Task: estimate the HSE06+D3 result for C4H12F4O2Se2Sn2 (P-1).
Answer: d_max from O to its first coordination shell 1.712 Å

Q: What does DFT-PBEsol give for RbLiGeF6 (#149)?
A: The atomic volume is 15.6 Å^3/atom.

Q: What does r2SCAN shifted to the HSE06 gap + SOC give for PbNp2O8 (#12)?
A: The n(589 nm) at 28° from the a axis is 2.47, the refractive index n for 589 nm light polarised at 41° to the c axis is 2.75 and the index of refraction for b-polarized light (589 nm) is 3.67.

Task: estimate the DFT-r2SCAN result for BaSc(PO4)2 (#164).
Answer: theoretical insulating-spin bandgap 5.23 eV

Q: What does r2SCAN+rVV10 give for C18H10CrO5 (#2)?
A: The m_e* (2° from [1−10]) is 2.1 m_0, the m_e* (21° from [110]) is 10 m_0 and the electron mass 16° off the ab-plane normal is 16 m_0.

Q: What does DFT-r2SCAN give for K2PdAs2 (#63)?
A: The a-axis lattice thermal conductivity at 300 K (r2SCAN, phonon BTE) is 0.69 W m⁻¹ K⁻¹, the lattice thermal conductivity along the b axis at 300 K (BTE, r2SCAN) is 0.69 W m⁻¹ K⁻¹, the κ_L,c(300 K) from DFT (r2SCAN) + phonon BTE is 1.00 W m⁻¹ K⁻¹, the Λ at κ_cum/κ_L = 0.5 (r2SCAN phonon BTE, 300 K) is 15.0 nm, the direction-averaged phonon thermal conductivity of the isotopically pure crystal at 300 K from the Boltzmann transport equation with r2SCAN is 0.80 W m⁻¹ K⁻¹ and the four-phonon (4ph) share of scattering among the phonons responsible for heat transport at 300 K from the Peierls–Boltzmann equation in r2SCAN is 11.3 %.

Q: What does r2SCAN + SOC give for hole transport in MoTe2 (#187) (remark: The undoped crystal's own electrons and holes change the coefficient by 10 μV/K or more up to 10¹⁹ per cm³ at 900 K, and the second set's often at heavier doping and lower temperature too. Those values hang on the gap, and on giving electrons and holes the same relaxation time. r2SCAN usually makes a gap too narrow. HSE06 gives these bands a gap of 1.25 eV)?
A: The Seebeck coefficient (1e+18 cm⁻³ doping, 900 K) is 200 μV K⁻¹, the Seebeck coefficient (1e+19 cm⁻³ doping, 900 K) is 486 μV K⁻¹, the Seebeck coefficient (1e+20 cm⁻³ doping, 900 K) is 308 μV K⁻¹ and the Seebeck coefficient (1e+21 cm⁻³ doping, 900 K) is 159 μV K⁻¹.

Task: estimate the BLYP result for V6PtAl (#200).
Answer: mean density of states in a window of roughly ±0.2 eV centred on E_F 1.421 states/eV per atom

Q: What does r2SCAN+rVV10 with dielectric-dependent hybrid r2SCAN band edges give for GaAs(110) on BeTe(110) (remark: this method missed its lab check)?
A: The conduction band offset E_c(GaAs) − E_c(BeTe) is -0.99 eV.

Task: estimate the DFT-r2SCAN result for chalcopyrite AgAlS2.
Answer: net spin moment 0.00 Bohr magnetons per atom

Task: estimate the DFT-PBEsol result for the (001) surface of LiPt4CuZnAl (P4/mmm).
Answer: surface formation energy 1.62 J m⁻²

Q: What does PET-MAD-S 1.6 (machine-learned potential) give for TiNb4C4 (I4/m) (-1% uniaxial strain along [110])?
A: The atomic volume is 12.2 Å^3/atom.

Task: estimate the DD-RSH-CAM with spin-orbit coupling result for NaCl-type LiBr (using the r²SCAN-relaxed structure).
Answer: theoretical energy gap 7.61 eV
As measured, it has a band gap of 7.9 eV.

Q: What does DFT-r2SCAN give for YMn2B6 (#71)?
A: The elastic tensor component C11 is 471 GPa, the elastic tensor component C12 is 97.6 GPa, the elastic tensor component C13 is 62.4 GPa, the elastic tensor component C22 is 333 GPa, the elastic tensor component C23 is 133 GPa and the elastic tensor component C33 is 486 GPa.

Q: What does DFT-r2SCAN give for Li2HoIO6 (R-3)?
A: The ΔH_f is -1.93 eV/atom.

Task: estimate the r2SCAN+rVV10 result for CsHfCl14 (#1).
Answer: Curie transition temperature 0.91 K, magnetic transition temperature from mean-field theory (MFT) 2.3 K, asymptotic Curie temperature 2.3 K and spin wave (SW) bandwidth W_SW 2.4 meV

Task: estimate the r2SCAN+rVV10 shifted to the HSE06 gap result for C6H2Br2N2O (P212121).
Answer: direct absorption onset at α = 1 μm⁻¹ 2.81 eV, theoretical onset energy in excess of the band gap E_g 0.10 eV, direct absorption onset at α = 10 μm⁻¹ 2.82 eV, absorption coefficient at 589 nm from direct transitions 0.00 per μm and ideal PCE at 0.5 μm absorber thickness (direct transitions only) 6.1 %

Q: What does DFT-PBEsol give for Sn3Mg3S5Te (#156)?
A: The lowest optical phonon frequency at Γ (imaginary shown as negative) is -27.93 1/cm.

Task: estimate the DFT-r2SCAN result for ZrTi2Nb2N5 (#166).
Answer: B_0 299 GPa

Task: estimate the DFT-r2SCAN result for Sc2CoRh (#123).
Answer: magnitude of e²qQ/h at the Co site 4.60 MHz, highest nuclear quadrupole resonance frequency of cobalt 0.986 MHz and principal EFG component V_zz at the Rh site -0.03 ×10²¹ V/m²

Q: What does DFT-r2SCAN give for Mg2NiAu4 (#139)?
A: The real part of the dielectric function at 633 nm is -11 and the imaginary part of the dielectric function at 633 nm is 27.

Task: estimate the r2SCAN and HSE06 result for CCTO (CaCu3Ti4O12).
Answer: static dielectric constant ε_0 138.0
As measured, it has a static permittivity of 100 (perovskite-derived cubic, single crystal, 5 K, far-infrared reflectivity fit).

Q: What does DFT-r2SCAN give for Ta3CoN (#2)?
A: The elastic tensor component C24 is 1.3 GPa, the elastic tensor component C25 is -5.0 GPa, the elastic tensor component C26 is -16.0 GPa, the elastic tensor component C34 is -9.7 GPa, the elastic tensor component C35 is -7.3 GPa and the elastic tensor component C36 is 0.0 GPa.

Q: What does HISS give for a two-dimensional structure of SnZnSe2 (#186) (3L)?
A: The theoretical direct gap E_g,dir is 0.710 eV.